DFT results

compound  symmetry  system  theory  remark  result  experimental value
orthorhombic Zn4PdNiLa2  No. 38  -  r2SCAN  -  unscreened free-electron (Drude) plasma energy 3.96 eV; minimum Drude plasma frequency over polarization directions 3.08 eV; energy of the lowest plasmon mode 12.19 eV; solar-weighted absorptance of an optically thick sample 41 %; visible light transmission (VLT) through a 10 nm film 19 %; hyperbolic spectral bandwidth Δ(ħω) 0.00 eV  -
Ca4AuBi2  R-3m  -  r2SCAN+rVV10  -  electronic density of states at the Fermi level N(E_F) 0.50 per eV per atom  -
Fe  Fm-3m  -  GW (G0W0 from PBE)  doubtful: the k-mesh, or the interpolation on it, may be too coarse  electronic density of states near the Fermi level (within about 0.2 eV) 1.670 states/eV per atom  -
Cs2K4Mg2O5  C2/m  -  r2SCAN  -  hole effective mass at 9° from the a axis 16 m0; m*_h,b 18 m0; m* of holes at 9° from the normal to (001) 29 m0  -
hexagonal In3La10As3  No. 189  -  r2SCAN  -  stiffness matrix element C11 91.8 GPa; stiffness matrix element C12 36.6 GPa; stiffness matrix element C13 32.9 GPa; stiffness matrix element C33 68.2 GPa; stiffness matrix element C44 26.1 GPa  -
W3Mn  Pm-3n  -  r2SCAN  -  Weiss temperature θ_W -1050 K  -
monoclinic Al2Au4Cu3  No. 12  -  r2SCAN  -  unscreened free-electron (Drude) plasma energy 8.30 eV; minimum Drude plasma frequency over polarization directions 8.01 eV; Q_LSP (−ε′/ε″) at 633 nm 1.3; solar-weighted absorptance of an optically thick sample 22 %; visible light transmission (VLT) through a 10 nm film 39 %; hyperbolic spectral bandwidth Δ(ħω) 0.00 eV  -
monoclinic SnLiI4  No. 12  -  r2SCAN+rVV10  -  DOS(E_F) (with SOC) 0.63 per eV per atom  -
orthorhombic Cu2AgPS4  No. 31  Sb-for-S substitution (site 1 of 3), substitution level 1/16  mBEEF  -  net spin magnetization integrated over the cell 0.998 μ_B; max. atomic spin moment m_s 0.181 μ_B  -
tetragonal AlRu5Ge4  No. 123  -  r2SCAN  metallic, and in good metals electrons carry most of the heat  ratio of bulk to shear moduli (K/G) 3.49; speed of sound (longitudinal) 5.64 km s⁻¹; transverse wave speed c_T 2.57 km s⁻¹; average sound velocity 2.89 km s⁻¹; Debye temperature θ_D 362 K; κ_L,min 1.1 W m⁻¹ K⁻¹  -
trigonal Sn3S2Se4  No. 164  in the Zr3S2Se4 lattice  HSE12s  -  computed minimum direct energy gap 1.606 eV  -
monoclinic GeF4  No. 15  +3% biaxial strain parallel to (010)  HSE06+BSE  -  E_B of the lowest-lying direct exciton 3.934 eV; photon energy of the first optically allowed exciton resonance 5.172 eV; BSE refractive index at 589 nm 1.426  -
orthorhombic SnHgCu2S4  No. 31  -  r2SCAN  -  ratio of bulk to shear moduli (K/G) 2.81; speed of sound (longitudinal) 4.30 km s⁻¹; transverse wave speed c_T 2.11 km s⁻¹; average sound velocity 2.37 km s⁻¹; Debye temperature θ_D 255 K; κ_L,min 0.62 W m⁻¹ K⁻¹  -
orthorhombic Mg15AgSi16O48  No. 35  -  r2SCAN  the magnetic order is undecided  largest site-resolved magnetic moment 0.42 μ_B; net magnetization 0.02 T; energy of the lowest non-ferromagnetic order relative to the ferromagnetic state 0.0 meV per magnetic atom  -
tetragonal Ga4GeSb2Se  No. 121  -  r2SCAN+rVV10  -  computed band gap 0.37 eV  -
orthorhombic In9Mg2Sr3  No. 71  -  r2SCAN  -  electronic density of states at the Fermi level N(E_F) 0.40 per eV per atom  -
trigonal WRb3Cl2F6  No. 164  -  r2SCAN+U  -  electron occupation of the 4p subshell per rubidium atom 6.0; centre of gravity of the occupied Rb 4p states with respect to the top of the valence band -9.50 eV; electron occupation of the 5d subshell per tungsten atom 2.9; centre of gravity of the occupied W 5d states with respect to the top of the valence band -5.78 eV; electron occupation of the 3p subshell per chlorine atom 5.8; centre of gravity of the occupied Cl 3p states with respect to the top of the valence band -1.28 eV  -
rhombohedral Ni6V  No. 166  -  r2SCAN  -  average volume of vanadium atoms by Bader partitioning 9.0 Å³; average volume of nickel atoms by Bader partitioning 11.0 Å³  -
tetragonal Zn2AuAg  No. 123  -  r2SCAN  -  DOS(E_F) (with SOC) 0.24 per eV per atom  -
SrLaMnSnO6  P1  -  r2SCAN+U and HSE06  signs depend on the cell's orientation  piezoelectric strain constant d21 0.3 pC/N; piezoelectric strain constant d22 -0.2 pC/N; piezoelectric strain constant d23 -0.7 pC/N; piezoelectric strain constant d24 0.1 pC/N; piezoelectric strain constant d25 -0.7 pC/N; piezoelectric strain constant d26 1.5 pC/N  -
triclinic C15H16INO  No. 2  -  r2SCAN+rVV10 shifted to the HSE06 gap  -  refractive index (589 nm, 44° from c) 1.67; 589 nm refractive index along an indicatrix axis inclined at 36° to b 1.99; refractive index at 589 nm in a direction 30° from the a axis 2.96  -
hexagonal Sn2Ga3RuSc3  No. 189  -  r2SCAN  -  Drude plasma energy ħΩ_p 1.95 eV; square root of the mean-square Fermi velocity 3.34 ×10⁵ m/s; resistivity–mean free path product (ρλ) 47.3 ×10⁻¹⁶ Ω m²; smallest principal plasma frequency 1.67 eV; Drude plasma energy (maximum over directions) 2.08 eV; electrical resistivity times electron mean free path (ρ·λ) for transport along the best axis 43.5 ×10⁻¹⁶ Ω m²  -
tetragonal Ni2LaP2  No. 139  neutral vacancy on the La sublattice, La-rich  r2SCAN  -  formation energy before geometry optimization 4.62 eV; net moment change 0.0 μ_B  -
rhombohedral CuIr2Sc4  No. 166  (01-12) surface plane, terminated by a half-occupied layer of Cu over 2 Sc  r2SCAN  -  work function 3.12 eV  -
C14H12N2O3  Cc  -  r2SCAN+rVV10  -  computed band gap 2.03 eV  -
hexagonal indium nitride (10-10)/orthorhombic silver selenate (001) interface  -  -  r2SCAN+rVV10 with HSE06 band edges  -  VBM of InN relative to Ag2SeO4 -0.39 eV; CBM of InN relative to Ag2SeO4 -1.74 eV  -
rhombohedral MnCoLa2O6  No. 148  -  r2SCAN+U  without LO-TO splitting  ω_max(Γ) 640 cm^-1  MnCoLa2O6 (P21/c): highest zone-centre phonon 642 cm⁻¹ (polycrystal, 295 K, Raman)
monoclinic Ag5SeO6  No. 12  -  r2SCAN  -  V/N 13.0 A^3/atom  -
tetragonal TaGaSr2O6  No. 87  Ga on the Sr site, under the most favorable growth conditions for the defect  r2SCAN with HSE06 band edges  -  formation energy in the +1 charge state with the Fermi level at the valence band maximum -0.42 eV; formation energy in the 0 charge state with the Fermi level at the valence band maximum 2.69 eV; formation energy in the -1 charge state with the Fermi level at the valence band maximum 5.40 eV  -
stillwellite-type PrGeBO5  No. 144  T = 600 K  r2SCAN  -  frequency at which the normalised accumulated lattice thermal conductivity reaches 50% 61 cm^-1; frequency at which the normalised accumulated lattice thermal conductivity reaches 90% 565 cm^-1  -
CaAu2  Imma  (011) surface, ending in CaAu over Au  r2SCAN  -  shift of the outer Ca atoms toward the vacuum, relative to the slab midplane -0.15 angstrom; shift of the outer Au atoms toward the vacuum, relative to the slab midplane -0.15 angstrom  -
tetragonal AlPtLaGe2  No. 107  -  r2SCAN  -  Pt–Al nearest-neighbor distance 2.42 angstrom; Pt–Ge nearest-neighbor distance 2.53 angstrom; La–Ge nearest-neighbor distance 3.32 angstrom  -